DFT results

Calculations on La<sub>2</sub>Cu<sub>4</sub>AlSn<sub>3</sub> (P-4m2, No. 115) with r2SCAN yield a field gradient Vzz (La) of 5.34 ×10²¹ V/m², a field gradient's asymmetry (La) of 0.58, a quadrupole coupling size (La) of 26.6 MHz, a highest NQR line (La) of 5.50 MHz, a field gradient Vzz (Al) of -2.53 ×10²¹ V/m² and a field gradient's asymmetry (Al) of 0.00.

With PBEsol, we obtain for silicon carbide (P4<sub>2</sub>/mnm, No. 136) (uniaxial ε_[100] = -3%, ε<sub>⊥</sub> = 0) an energy relative to the unstrained cell of 10.90 meV/atom and a uniaxial stress, positive in tension of -10.63 GPa.

With r2SCAN+rVV10, we obtain for 68La<sub>2</sub>O<sub>3</sub>-32Sc<sub>2</sub>O<sub>3</sub> glass (mol%) (remark: a learned potential made the glass) a density of 5.675 g/cm³, a Young's modulus of 91.773 GPa, a mean coordination of the cations of 6.292, a mean bond length of 2.367 Å and a formation energy of -3.712 eV/atom.

Calculations on LaBiO4 (P21/c) with r2SCAN yield a hole mass (at 4° from [101]) of 2.3 m_e, a hole mass (along b) of 3.1 m_e and a hole mass (at 4° from [10−1]) of 11 m_e.

Calculations on SiTe<sub>3</sub> (Pnma, No. 62) with HSE06 yield a theoretical least direct gap of 0.86 eV and a theoretical band gap with spin-orbit coupling of 0.56 eV.

Calculations on Li<sub>2</sub>VO(P<sub>2</sub>O<sub>7</sub>) (P2<sub>1</sub>/c, No. 14) with r2SCAN+U yield an electron density of states mass of 21 m_e, an effective density of conduction states at 300 K of 2.4e+21 per cm³, a distance to the next conduction band of its spin of 0.00 eV, a hole mass of 19 m_e, a hole density of states mass of 16 m_e and an effective density of valence states at 300 K of 1.6e+21 per cm³.

With r2SCAN+rVV10, we obtain for Sr<sub>9</sub>C<sub>28</sub>O<sub>6</sub> (P-3, No. 147) a barrier to sliding of 4.33 meV/Å² and a barrier to sliding, at the harder gap if there are two of 4.33 meV/Å².

Calculations on Ba<sub>4</sub>CrSn<sub>3</sub>O<sub>12</sub> (Im-3m, No. 229) with r2SCAN+U shifted to the HSE06 gap yield a refractive index at long wavelengths of 2.07, an electronic permittivity of 4.29, a refractive index at 589 nm of 2.15, an onset of direct absorption at 1 per μm of 2.51 eV, a theoretical onset above band gap of 0.20 eV and an onset of direct absorption at 10 per μm of 3.01 eV.

With r2SCAN, we obtain for Ra2Si5N8 (Pmn21) a mean Bader basin volume (Ra) of 24.8 Å³, a mean Bader basin volume (Si) of 3.3 Å³ and a mean Bader basin volume (N) of 15.9 Å³.

With PBEsol, we obtain for Al<sub>5</sub>SiS<sub>4</sub> (I4/m, No. 87) (at 12 GPa) a density of states within about 0.2 eV of the Fermi level of 0.257 states/eV per atom.

With r2SCAN + SOC, we obtain for Mn<sub>2</sub>PdAu<sub>2</sub> (C2/m, No. 12) a magnetic anisotropy constant of 0.70 MJ/m³.

With r2SCAN, we obtain for neodymium oxytelluride (I4/mmm, No. 139) a mean Bader charge (Nd) of 2.07 e, a mean Bader charge (O) of -1.40 e and a mean Bader charge (Te) of -1.35 e.

Calculations on Ca<sub>2</sub>HfMoO<sub>6</sub> (P2<sub>1</sub>/c, No. 14) with HSE06 yield a theoretical band gap of 1.8 eV.

With r2SCAN, we obtain for BeHgS2 (I-42d) a hole mass (harmonic mean over directions) of 0.545 m_e and an energy relative to the P-4m2 structure of -56.28 meV/atom.

Calculations on Ge2Hg2S3Te (Cm) with PBEsol yield a formation energy of -0.2 eV per atom.

Calculations on AuSn<sub>4</sub>As<sub>2</sub> (P-1, No. 2) with r2SCAN+rVV10 yield a unscreened plasma energy of free electrons of 5.25 eV, a least unscreened plasma energy over polarisations of 4.63 eV, a lowest plasmon of 14.31 eV, a plasmonic quality −ε1/ε2 at 633 nm of 0.43, a sunlight absorbed by an opaque piece of 31 % and a daylight through a 10 nm film of 17 %.

Calculations on KLaSiS<sub>4</sub> (P2<sub>1</sub>/m, No. 11) with r2SCAN+rVV10 yield an energy above hull of 0.0 meV/atom, a cohesive energy of 4.89 eV/atom and a density of 3.14 g/cm³. In experiments on KLaSiS4 (monoclinic), the density is 3.127 g/cm³ (single crystal, from X-ray cell).

Calculations on interstitial O in AgInW2O8 (P2/c) with r2SCAN with HSE06 band edges (remark: further charges may be stable) yield a zero phonon line (hole capture at charge -2) of 2.00 eV.

Calculations on a Sb-for-Sn substitution (Sb<sub>Sn</sub>) in Zn<sub>2</sub>SnSiP<sub>4</sub> (I-4, No. 82) with HSE06 yield a transition level above valence band (+1/0) of 1.55 eV, a transition level below conduction band (+1/0) of 0.40 eV, a transition level above valence band (0/-1) of 1.85 eV and a transition level below conduction band (0/-1) of 0.10 eV.

Calculations on rutile-type magnesium hydride with r2SCAN yield an energy above hull of 0.0 meV/atom, a cohesive energy of 2.39 eV/atom and a density of 1.45 g/cm³. Measurements on MgH2 (P42/mnm) find a cohesive energy of 658.3 kJ/mol (298.15 K, atomisation enthalpy at 298 K) and a density of 1.45 g/cm³.

Calculations on SrReO<sub>3</sub> (C2/m, No. 12) with r2SCAN shifted to the HSE06 gap yield a refractive index at 589 nm (along b) of 2.23, a refractive index at 589 nm (at 22° from a) of 2.32 and a refractive index at 589 nm (at 36° from c) of 2.82.

Calculations on TaNiAl (P-6m2) with r2SCAN+rVV10 yield a density of states within about 0.2 eV of the Fermi level of 0.794 states/eV per atom and a mean Fermi velocity of 2.380 10⁵ m/s.

With HSE06 + SOC, we obtain for p-type carriers in BaCuGaF<sub>6</sub> (C2, No. 5) (remark: The holes are so heavy that they may hop rather than move in bands, which the calculation assumes) a Seebeck coefficient at 900 K (doping 1e+18 per cm³) of 813 μV/K, a Seebeck coefficient at 900 K (doping 1e+19 per cm³) of 615 μV/K, a Seebeck coefficient at 900 K (doping 1e+20 per cm³) of 416 μV/K and a Seebeck coefficient at 900 K (doping 1e+21 per cm³) of 212 μV/K.

Calculations on In<sub>2</sub>GaVO<sub>6</sub> (R3, No. 146) with r2SCAN+U yield a mean on site force constant (In) of 264 N/m, a mean on site force constant (Ga) of 243 N/m, a mean on site force constant (V) of 294 N/m and a mean on site force constant (O) of 198 N/m.

With r2SCAN, we obtain for NbWSi (P-62m, No. 189) a theoretical band gap of 0.0 eV.

With HSE06 + SOC, we obtain for GaAs/GaAs0.4375P0.1875Sb0.375 on GaAs(001) an electron barrier from the first layer into the second of 0.206 eV, a hole barrier from the first layer into the second of -0.473 eV, a theoretical first layer's gap of 1.304 eV and a theoretical second layer's gap of 1.038 eV.

With r2SCAN+rVV10 shifted to the HSE06 gap, we obtain for Cs₃AuTe₂ (R3̄c) a refractive index at long wavelengths of 2.04, an electronic permittivity of 4.14, a refractive index at 589 nm of 2.17, a birefringence at long wavelengths of 0.345, a birefringence at 589 nm of 0.460 and a Abbe number of 9.3.

Calculations on antiperovskite Ba3SnO (Pm-3m) with LDA yield a volume of 31 Å³ per atom. Experimentally, it has a volume of 32.34 Å³/atom (diffraction).

With r2SCAN+rVV10, we obtain for C<sub>6</sub>H<sub>12</sub>Cl<sub>2</sub>GeSe<sub>2</sub> (Cmc2<sub>1</sub>, No. 36) a mean Bader charge (Ge) of 0.97 e, a mean Bader charge (C) of -0.11 e, a mean Bader charge (H) of 0.05 e, a mean Bader charge (Se) of 0.17 e and a mean Bader charge (Cl) of -0.65 e.

With r2SCAN, we obtain for Na<sub>2</sub>CrTi<sub>2</sub>Se<sub>6</sub> (P-1, No. 2) a rms displacement along one axis at 0 K (Na) of 0.074 Å, a rms displacement along one axis at 0 K (Cr) of 0.044 Å, a rms displacement along one axis at 0 K (Ti) of 0.050 Å and a rms displacement along one axis at 0 K (Se) of 0.043 Å.

Calculations on orthorhombic PtSi (101) grown on tetragonal Cu<sub>2</sub>S (100) with r2SCAN+rVV10 (remark: this method failed a lab check: work of separation) yield a work of separation of 1.51 J/m².

Calculations on sillenite-type Bi<sub>12</sub>TiO<sub>20</sub> with revPBE yield a theoretical band gap of 2.6 eV. When it is measured, the optical gap is 2.9 eV (sillenite, approximate absorption edge).